DFT results

Q: What does r2SCAN+rVV10 give for BaSe [Pm-3m]?
A: The volume is 31 Å³/atom.
Experiment gives BaSe (Fm-3m) a volume of 35.94 Å³/atom (diffraction).